* LaPtSi (I41md): r2SCAN meta-GGA 300 K resistivity of 8-nm-wide square nanowires calculated with the r²SCAN functional 131.5 micro-ohm cm
* cubic PdAsS (P2_13): GGA-PBEsol (remark: without LO-TO splitting) highest-frequency Γ mode without LO–TO splitting 323 cm^-1
* trigonal RuRh (P-3m1): DFT-LDA enthalpy of formation -0.01 eV atom⁻¹
* monoclinic K2BiGaF6 (P2/m): HSE06 hybrid DFT computed smallest valence-to-conduction band separation at the same k-point 0.66 eV
* triclinic Pb2VO2F5 (P-1): r2SCAN meta-GGA density ρ 6.81 g cm⁻³, crystal binding energy relative to isolated atoms 4.66 eV atom⁻¹
* wurtzite InP (P6_3mc): r2SCAN+D3(BJ) lowest optical phonon frequency at Γ (imaginary shown as negative) 53.57 cm^-1
* Eu2O2(SO4) (I-42m): r2SCAN meta-GGA density ρ 5.93 g cm⁻³, energy relative to competing phases 71 meV atom⁻¹, crystal binding energy relative to isolated atoms 5.20 eV atom⁻¹
* NiAlBO4 (Imma): r2SCAN+U density ρ 4.85 g cm⁻³
* CsCl-type MgAu, under uniaxial strain of -2.4% in the [001] direction: vdW-DF-cx DOS near EF (about ±0.2 eV) 0.275 states/eV per atom, mean Fermi velocity ⟨vF⟩ 13.10 10⁵ m/s, Drude ħω_p (rms average over x, y and z) 8.832 eV, in-plane Drude plasma frequency 8.850 eV, unscreened plasma frequency along c 8.794 eV, (ρλ)_avg over directions 8.695 10⁻¹⁶ Ω m²
* zinc-blende BeTe, under an applied pressure of 1 GPa: PET-OMAD-S+D3(BJ) (machine-learned potential) direction-averaged lattice contribution to the thermal conductivity at 300 K 103.3 W/m-K, isotopically pure lattice thermal conductivity κ_pure at 300 K, averaged over x, y and z 177.2 W/m-K
* orthorhombic BaAl2S4 (Cccm): r2SCAN meta-GGA density ρ 2.94 g cm⁻³, energy relative to competing phases -44 meV atom⁻¹, crystal binding energy relative to isolated atoms 4.74 eV atom⁻¹
* D019 Fe3Sn (P63/mmc): r2SCAN meta-GGA magnetization M 2.00 μB/atom [experiment: net moment = 1.7 μB/atom (at 2 K, by SQUID magnetometry, on a single crystal)]
* orthorhombic Sr2NbO3N (Immm): HSE06 hybrid DFT enthalpy of formation -2.46 eV atom⁻¹
* orthorhombic NaPdIn4 (Pmma): r2SCAN meta-GGA magnetization M 0.00 μB/atom
* tetragonal BaC4O4 (I4_1/a): r2SCAN meta-GGA density ρ 3.42 g cm⁻³, energy relative to competing phases 362 meV atom⁻¹, crystal binding energy relative to isolated atoms 6.10 eV atom⁻¹
* hexagonal NaMgBi (P-62m): r2SCAN meta-GGA enthalpy of formation -0.46 eV atom⁻¹